Simulation summary

Ti$_{3}$In [Pmmn, no. 59], (100) face, d$_{slab}$ = 11.8 Å by optB86b-vdW -> DOS near E$_{F}$ (about ±0.2 eV) 1.259 states/eV per atom
NdMn2Si2 [I4/mmm] by DFT (r2SCAN) -> reflectance dip wavelength 410 nm, dip reflectance 43 %
CV$_{2}$ [P$\bar{3}$m1, no. 164] by DFT (PBEsol) -> DOS near E$_{F}$ (about ±0.4 eV) 0.625 states/eV per atom
TlSe-type InTe, uniaxial [001] strain of +2.4% by DFT (r2SCAN) -> average volume per atom 33.7 Å³ per atom [experimental value: unstrained InTe (Fm-3m): volume = 29.22 Å³/atom (diffraction)]
La$_{2}$Pt$_{5}$Ga$_{3}$ [Ibam, no. 72] by DFT (r2SCAN) -> imaginary part of the dielectric constant due to interband transitions at 3 eV 12, imaginary part of the dielectric constant due to interband transitions at 5 eV 7.8
Zn$_{3}$Se$_{2}$Te [Imm2, no. 44], (001)-plane biaxial strain: -1.5% by DFT (r2SCAN) -> average volume per atom 24.3 Å³ per atom
SnGeSi$_{4}$C$_{4}$ [Cm, no. 8], at p = 12 GPa by PET-OMAD-S (machine-learned potential) -> average volume per atom 12.2 Å³ per atom
film of Al$_{5}$C$_{3}$N (0001) on Ge$_{2}$ON$_{2}$ (100) by r2SCAN+rVV10 with HSE06 band edges -> valence band step from the substrate to the film 1.81 eV, conduction band step from the substrate to the film -0.347 eV
4H-SiC, vacancy–B complex (V$_{Si}$–B$_{Si}$) by hybrid DFT (HSE06) (remark: B_Si–v_Si can rearrange into a lower defect; v_Si can rearrange into a lower defect) -> association energy ((B$_{Si}$-V$_{Si}$)$^{-}$ from B$_{Si}^{-}$ + V$_{Si}^{0}$, positive = bound) 0.21 eV, association energy ((B$_{Si}$-V$_{Si}$)$^{2-}$ from B$_{Si}^{-}$ + V$_{Si}^{-}$, positive = bound) -0.27 eV, association energy ((B$_{Si}$-V$_{Si}$)$^{3-}$ from B$_{Si}^{-}$ + V$_{Si}^{2-}$, positive = bound) -0.52 eV
AlSCl [P2$_{1}$/m, no. 11] by DFT (LDA) -> computed VBM–CBM gap 3.84 eV
Mg$_{4}$HgS$_{5}$ [Cmc2$_{1}$, no. 36] by r2SCANh -> computed VBM–CBM gap 3.39 eV
K2Mg3Cl8 [C2/m] by hybrid DFT (HSE06) -> computed smallest direct gap 6.56 eV, computed E$_{g}$^SOC 6.47 eV